Simulation summary

According to DFT-HSE06, SbBr5Cl6 [P-1] has a calculated band gap of 2.54 eV.
At the DFT-r2SCAN level, BaSrHgP2 [Cmc21] shows a calculated band gap of 0.69 eV.
According to HSE06@PBE, ordered HfGe0.5Si0.5O4 [I-4] has a calculated band gap of 6.57 eV.
According to DFT-PBEsol, Ta2O5 [C2/m] has a calculated band gap of 3.14 eV. In experiments on Ta2O5 (Amm2), the band gap is 4.0 eV (powder, diffuse reflectance).
According to DFT-HSE06, Cs4PdGe2O7 [P-1] has a calculated band gap of 3.97 eV.
According to DFT-r2SCAN, Hf5Rh6Au [Immm] has a calculated band gap of 0.00 eV.
At the r²SCAN+SOC level, PbMn2Cl6 [P-31m] (+2% uniaxial strain along [0001]) shows a calculated band gap of 2.41 eV.
According to DFT-r2SCAN, Zr2S3 [C2/m] has a calculated band gap of 0.00 eV.
According to DFT-HSE06, Sc4O [Cmce] has a calculated band gap of 0.00 eV.
At the LAK level, ZrPt2S5Se [P3m1] (same cell size and shape as TiPt2S5Se) shows a calculated band gap of 0.49 eV.
At the DFT-r2SCAN level, Ni6Pt2Sb [P-1] shows a calculated band gap of 0.00 eV.
According to DFT-r2SCAN, ordered Mg0.25Cd0.75Se [I-42m] has a calculated band gap of 1.58 eV.
At the DFT-HSE06 level, AgCu3I4 [Pmn21] shows a calculated band gap of 2.53 eV.
At the DFT-PBEsol level, delta-hafnium nitride (uniaxially strained by -2.4% along [111]) shows a calculated band gap of 0.00 eV. In the lab, unstrained HfN (Fm-3m) shows a band gap of 0 eV (a metal, no gap).
According to DFT-r2SCAN, Ba12Hf6Zr5TiO36 [P-3m1] has a calculated band gap of 3.14 eV.
According to DFT-HSE06, CdZrO3 (cadmium zirconate) [R-3] has a calculated band gap of 4.77 eV.